Calculated properties

Yb6Cu22Zn (space group Fm-3m), pH: 7 by a Pourbaix diagram (r²SCAN, with tabulated energies of ions and oxides) -> Pourbaix decomposition energy at pH 7 and 0 V 1.06 eV per atom, atomic fraction lost to dissolution or gas evolution at pH 7 and 0 V (excluding O and H) 24 %, volume of O-bearing solid corrosion products normalized to the volume of material consumed (pH 7, 0 V) 0.0